DFT results

Q: What does r²SCAN+rVV10 give for CaNi (No. 166)?
A: The Ni local moment is 0.15 μ_B.

Q: What does r2SCAN give for AcPdPtO6 (No. 163)?
A: The Pd local moment is 0.07 μ_B, the Pt local moment is 0.23 μ_B and the O local moment is 0.09 μ_B.

Q: What does r²SCAN+U give for RbSrCrO4 (No. 11)?
A: The Cr local moment is 0.76 μ_B.

Task: estimate the r²SCAN+U result for LiTl2CrF6 (No. 225).
Answer: Cr local moment 2.43 μ_B

Task: estimate the r2SCAN result for U3MnSb5 (No. 193).
Answer: U local moment 2.53 μ_B and Mn local moment 4.09 μ_B

Q: What does r2SCAN give for CaCo2P2 (I4/mmm)?
A: The Co local moment is 0.73 μ_B.
Experimentally, CaCo2P2 (I4/mmm) has an ordered moment of 0.32 μB (collapsed tetragonal, powder, for Co, neutron diffraction).

Q: What does r²SCAN+U give for TlCoSbF6 (No. 143)?
A: The Co local moment is 2.61 μ_B.

Q: What does r2SCAN give for Fe3InSnS2 (R-3m)?
A: The Fe local moment is 2.46 μ_B, the In local moment is -0.07 μ_B and the Sn local moment is -0.10 μ_B.

Task: estimate the r2SCAN result for Sc6CuSb2 (No. 189).
Answer: Cu local moment 0.10 μ_B and Sb local moment -0.04 μ_B

Q: What does r2SCAN give for Ti6PdGe (Pm-3)?
A: The Ti local moment is 0.06 μ_B.

Q: What does r2SCAN give for CuCr2S4 (Pnma)?
A: The Cu local moment is -0.22 μ_B.

Q: What does r2SCAN give for Hf2Fe3Ru (No. 194)?
A: The Hf local moment is -0.45 μ_B, the Fe local moment is 2.53 μ_B and the Ru local moment is 0.48 μ_B.

Task: estimate the r²SCAN+rVV10 result for KCdPu2Br8 (No. 10).
Answer: Pu local moment 5.19 μ_B

Task: estimate the r2SCAN result for RbPd(SO4)2 (No. 2).
Answer: Pd local moment 0.37 μ_B

Task: estimate the r2SCAN result for Fe2MnGe (No. 123).
Answer: Fe local moment 2.48 μ_B, Mn local moment 2.84 μ_B and Ge local moment -0.19 μ_B

Task: estimate the r²SCAN+rVV10 result for SrOs2O8 (No. 12).
Answer: Os local moment 0.33 μ_B

Q: What does r²SCAN+U give for Ba2VOF6 (Cc)?
A: The V local moment is 0.74 μ_B and the O local moment is -0.10 μ_B.

Q: What does r2SCAN give for HfTaFe4 (F-43m)?
A: The Hf local moment is -0.43 μ_B, the Ta local moment is -0.68 μ_B and the Fe local moment is 2.39 μ_B.

Task: estimate the r2SCAN result for Li2PuCl6 (P42/mnm).
Answer: Pu local moment 3.86 μ_B

Task: estimate the r2SCAN result for K6CdF12 (No. 148).
Answer: Cd local moment 0.19 μ_B

Q: What does r²SCAN+U give for MnTiV2O6 (No. 1)?
A: The Mn local moment is 4.07 μ_B.

Q: What does r2SCAN give for V6AlSb (No. 200)?
A: The V local moment is 0.21 μ_B.

Task: estimate the r²SCAN+U+rVV10 result for MgNi(OH)2Cl2 (No. 156).
Answer: Ni local moment 1.69 μ_B

Task: estimate the r2SCAN result for ZrFeSi (No. 62).
Answer: Zr local moment -0.13 μ_B and Fe local moment 2.35 μ_B